| formula | space group | system | theory | remark | result | expt. |
|---|---|---|---|---|---|---|
| Ag2SiF6 (silver hexafluorosilicate) | Fm-3m | - | vdW-DF-cx | - | density ρ 5.25 g/cm^3; ΔE vs. competing phases 9 meV per atom | - |
| LiNa3Br4 | Pm-3m | - | PBEsol | - | orientationally averaged effective hole mass (harmonic average) 0.927 m₀; Voigt–Reuss–Hill shear modulus 13.17 GPa; Young's modulus (Voigt–Reuss–Hill average) 33.15 GPa; max. Γ phonon freq. (computed cell) 169.9 cm⁻¹; Poisson's ratio (Hill) 0.258; polycrystalline P-wave velocity 3.490 km s⁻¹ | - |
| V3P2O7F2 | P-3m1 | - | r2SCAN+U | - | maximum atomic magnetic moment μ_max 2.16 Bohr magnetons; saturation magnetic polarisation Js 0.00 T; E(lowest non-FM order) − E(FM) -184 meV per magnetic atom | - |
| SiHCl | Pnma | - | HSE06 | - | calculated lowest direct bandgap 3.39 eV | - |
| Pt4S2Se5Te | Cm | - | PBE | doubtful: it includes the strain energy of another functional's geometry | formation energy from the elements -0.33 eV/atom | - |
| double perovskite Ba2NaIO6 | - | - | HSE06 | - | formation energy from the elements -1.82 eV/atom | - |
| Pb4TaSe2 | P3m1 | - | r2SCAN+rVV10 | - | largest principal plasma frequency 6.45 eV; largest minus smallest principal plasma frequency 4.40 eV | - |
| Rb2Zn3O4 | C2/c | - | DD-r2SCANH with spin-orbit coupling | - | calculated bandgap 4.37 eV | - |
| SD-Li2PNO2 | - | point defect C_N, 25% C | r2SCAN | - | lattice parameter a 8.983 angstrom; cell length b 5.417 angstrom; lattice constant c 4.797 angstrom; average distance from the impurity site to the 2 nearest atoms 1.728 angstrom; relative change in volume per atom 2.300 % | - |
| cryolite-type sodium yttrium chloride | - | - | PBE | - | cell volume per atom 26.3 Å^3/atom | volume = 25.23 Å³/atom (293 K, diffraction) |
| A15 Mo3Ge | - | - | BLYP | doubtful | electronic density of states near the Fermi level (within about 0.2 eV) 0.579 states/eV per atom | - |
| RbGeBrCl2 | Pna21 | - | r2SCAN | - | magnetic moment per atom 0.00 μB/atom | - |
| Li4SeS | P4/mmm | - | PBEsol | - | max. Γ phonon freq. (computed cell) 494.6 cm⁻¹; E_mix (ref. Li2S and Li2Se, both Fm-3m) 6.413 meV per atom | - |
| wurtzite GaN | P63mc | -2% uniaxial strain along [0001] | PBEsol | - | static εr 10.2 | unstrained GaN (P63mc): static permittivity = 8.9 (300 K) |
| Mg2NaRbH6 | P4/mmm | - | r2SCAN | - | density ρ 2.16 g/cm^3; cohesive energy (E_coh) 2.22 eV/atom | - |
| Sb3AsO2S4 | P-1 | - | r2SCAN | - | r2SCAN high-frequency relative permittivity 7.15 | - |